formula; space group; case; theory; remark; result
G-phase MnAl12; -; biaxially strained by -1.5% in the (001) plane; r2SCAN; -; cell volume per atom 15.3 Å^3/atom
monoclinic Ca2P2S6; P21/c, no. 14; As substitutional on S (As_S), Wyck. 4e, frac. coords 0.27 0.69 0.95, defect's lowest-energy growth limit; r²SCAN with HSE06 band edges; -; "formation energy E_f of the defect with charge +3 for a Fermi level at the top of the valence band -0.73 eV; formation energy E_f of the defect with charge +2 for a Fermi level at the top of the valence band -0.30 eV; formation energy E_f of the defect with charge +1 for a Fermi level at the top of the valence band 0.28 eV; formation energy E_f of the defect with charge 0 for a Fermi level at the top of the valence band 1.75 eV; formation energy E_f of the defect with charge -1 for a Fermi level at the top of the valence band 3.57 eV"
monoclinic ordered CdGeAs1.5P0.5; C2, no. 5; Nd substitutional on Cd (Nd_Cd), in the growth limit that most favours this defect; r²SCAN+rVV10 with HSE06 band edges; -; midgap formation energy 2.04 eV
trigonal YSc2N3; P-3m1, no. 164; T = 600 K; r2SCAN; -; "median MFP of heat-carrying phonons 15 nm; median group velocity of heat-carrying phonons 4.4 km s⁻¹; median lifetime of heat-carrying phonons 3.7 ps"
monoclinic Sr2GeTe2S2; P21/m, no. 11; holes; HSE06+SOC; -; "thermoelectric power (TEP) at 600 K with doping of 1e+18 per cubic centimetre 498 uV/K; thermoelectric power (TEP) at 600 K with doping of 1e+19 per cubic centimetre 303 uV/K; thermoelectric power (TEP) at 600 K with doping of 1e+20 per cubic centimetre 134 uV/K"
monoclinic Ag6V2O5(AsO4)2; C2/c, no. 15; -; r2SCAN; -; "vib. free energy (50 K) 59 meV per atom; vib. free energy (100 K) 54 meV per atom; vib. free energy (200 K) 38 meV per atom; vib. free energy (298 K) 13 meV per atom; vib. free energy (600 K) -99 meV per atom; vib. free energy (1000 K) -304 meV per atom"
Ag2CuMnO4; P2/m; -; r²SCAN+U; -; computed band gap 0.16 eV
Mg4MoRh5; P4/mmm; -; r2SCAN; -; "ħω_p 5.26 eV; root-mean-square Fermi velocity 5.45 ×10⁵ m/s; ρλ 10.1 ×10⁻¹⁶ Ω m²; minimum plasma frequency 3.72 eV; largest principal plasma frequency 5.88 eV; resistivity–mean free path product along the best axis 8.11 ×10⁻¹⁶ Ω m²"
orthorhombic C5H7ClN2NiO4; Pna21, no. 33; -; r²SCAN+rVV10; -; "number of electrons in occupied 3d states per Ni atom 8.2; VBM-referenced center of mass of the occupied Ni 3d partial DOS -1.67 eV; number of electrons in occupied 2p states per C atom 2.2; VBM-referenced center of mass of the occupied C 2p partial DOS -5.99 eV; number of electrons in occupied 2p states per O atom 4.9; VBM-referenced center of mass of the occupied O 2p partial DOS -4.37 eV"
orthorhombic CmCr2B6; Immm, no. 71; -; r2SCAN; -; "total magnetization 5.69 μB per formula unit; spontaneous magnetization 0.80 T; spin polarization P at the Fermi energy 13 %"
tetragonal Ti3FeCo2; P4/mmm, no. 123; -; r²SCAN+SOC; -; "MAE/V -0.041 MJ/m³; magnetocrystalline energy -0.0068 meV per magnetic atom; spin contribution to the magnetization 0.27 T"
Cs2CrClBr5; I4mm; -1.2% biaxial strain in the (001) plane; PBEsol+DMFT; -; "highest long-lived on-site d-electron moment in the paramagnetic (PM) phase 3.138 Bohr magnetons; largest instantaneous d-shell moment m_inst 3.372 Bohr magnetons"
trigonal RbCd2F6; P-31m, no. 162; -; r2SCAN; -; "imaginary dielectric function ε_2 (interband only) at 3 eV 0.01; imaginary dielectric function ε_2 (interband only) at 5 eV 0.04"
monoclinic TiSnO3; P21/m, no. 11; In substitutional on Sn (In_Sn); r²SCAN+rVV10 with HSE06 band edges; -; PL FWHM (300 K, electron capture, initial charge 0) 0.55 eV
tetragonal Y2Pt3ZnSi4; P-4m2, no. 115; -; r2SCAN; -; "ħω_p 4.93 eV; root-mean-square Fermi velocity 7.66 ×10⁵ m/s; ρλ 16.1 ×10⁻¹⁶ Ω m²; minimum plasma frequency 2.97 eV; largest principal plasma frequency 5.66 eV; resistivity–mean free path product along the best axis 12.4 ×10⁻¹⁶ Ω m²"
tetragonal IrAuZn2; P4/mmm, no. 123; -; r2SCAN; -; "PDOS(E_F) of iridium 5d orbitals per eV per atom of Ir 0.42; PDOS(E_F) of gold 5d orbitals per eV per atom of Au 0.029; PDOS(E_F) of zinc 3d orbitals per eV per atom of Zn 0.008"
CuAu-I ordered In0.5Ga0.5As; -; Ga vacancy (V_Ga), alloy with ordered site occupancy; HSE06; "v_Ga can rearrange into a lower defect; another spin is within 0.1 eV"; spin magnetic moment in the -1 charge state 0 Bohr magnetons
orthorhombic Ca3Pd; Pnma, no. 62; -; r2SCAN; -; compression modulus 29 GPa
Ba3P6O6N8; P-3; interstitial N; HSE06; further charges may be stable; "(-3/-1) level relative to the valence band maximum 2.21 eV; (-3/-1) level's depth below the conduction band minimum 3.82 eV"
NbIr3; Pm-3m; -; r2SCAN; -; "average net Bader charge per Nb atom 1.68 e; average net Bader charge per Ir atom -0.56 e"
hexagonal MoN2; P-6m2, no. 187; -; r²SCAN+SOC; The undoped crystal's own electrons and holes change the coefficient by 10 μV/K or more up to 10¹⁸ per cm³ at 900 K, and the second set's often at heavier doping and lower temperature too. Those values hang on the gap, and on giving electrons and holes the same relaxation time. r2SCAN usually makes a gap too narrow. HSE06 gives these bands a gap of 1.17 eV; "intrinsic Seebeck coefficient at 600 K with DOS scattering 707 uV/K; intrinsic Seebeck coefficient at 900 K with DOS scattering 503 uV/K"
orthorhombic CaYSiO3N; Pnma, no. 62; -; an estimate of Ce³⁺'s light (PBEsol ΔSCF and a learned potential's force constants); -; "Ce(III) luminescence Stokes shift (est.) 0.38 eV; estimated spectral width of each of the two luminescence bands of trivalent cerium at 300 K 259 meV"
tetragonal Sr2Au4Ge3As; P-4m2, no. 115; -; r2SCAN; -; "Re ε_r at 633 nm wavelength -4.6; imaginary part of the dielectric constant at a wavelength of 633 nm 12"
hexagonal Gd(OH)3; -; -; r2SCAN; -; "ω_max 3805 cm-1; ω_LO,max at Γ 3805 cm-1; centroid of the phonon DOS 869 cm-1; Debye temperature from the mean lattice vibrational frequency 1667 K; maximum phonon gap 2974 cm-1; zero-point energy 161.6 meV per atom"
tetragonal Mg2CoH5; -; -; r2SCAN; -; cell volume per atom 8.0 Å^3/atom
trigonal Hf2NbC3; P-3m1, no. 164; +0.8% uniaxial strain parallel to [0001]; PBEsol; without LO-TO splitting; highest-frequency Γ mode without LO–TO splitting 641 cm-1
CaMg2ZnF8; Cmmm; holes; HSE06+SOC; -; "thermoelectric power (TEP) at 600 K with doping of 1e+18 per cubic centimetre 832 uV/K; thermoelectric power (TEP) at 600 K with doping of 1e+19 per cubic centimetre 633 uV/K; thermoelectric power (TEP) at 600 K with doping of 1e+20 per cubic centimetre 434 uV/K; thermoelectric power (TEP) at 600 K with doping of 1e+21 per cubic centimetre 235 uV/K"
tetragonal LaAgSbO; P4/nmm, no. 129; -; r2SCAN; -; "bare Drude plasma energy 3.54 eV; lowest principal unscreened plasma frequency 0.53 eV; energy of the lowest plasmon mode 1.92 eV; energy width of the transparent range above the plasmon 0.54 eV; solar absorptance of an opaque sample 58 %; daylight transmittance of a 10 nm film 85 %"
orthorhombic CuMgVO4; Cmcm, no. 63; vanadium-on-Mg antisite defect; r²SCAN with HSE06 band edges; further charges may be stable; "number of unpaired spins in charge state +2 1; number of unpaired spins in charge state +1 2; number of unpaired spins in charge state 0 3"
orthorhombic Cs4Ni3F10; Cmce, no. 64; -; r²SCAN+U; -; hole effective mass along a 16 m₀
monoclinic HfO2; P21/c; Al on Hf's site next to F on O's site; r2SCAN; -; "binding energy E_b (Al_Hf[0] + F_O[+1] -> (Al_Hf–F_O)[+1], positive = bound) 0.21 eV; binding energy E_b (Al_Hf[-1] + F_O[+1] -> (Al_Hf–F_O)[0], positive = bound) 0.63 eV"
rhombohedral Cu4SnP10; R3m, no. 160; -; r2SCAN; -; "number of electrons in occupied 3p states per P atom 3.6; VBM-referenced center of mass of the occupied P 3p partial DOS -4.38 eV"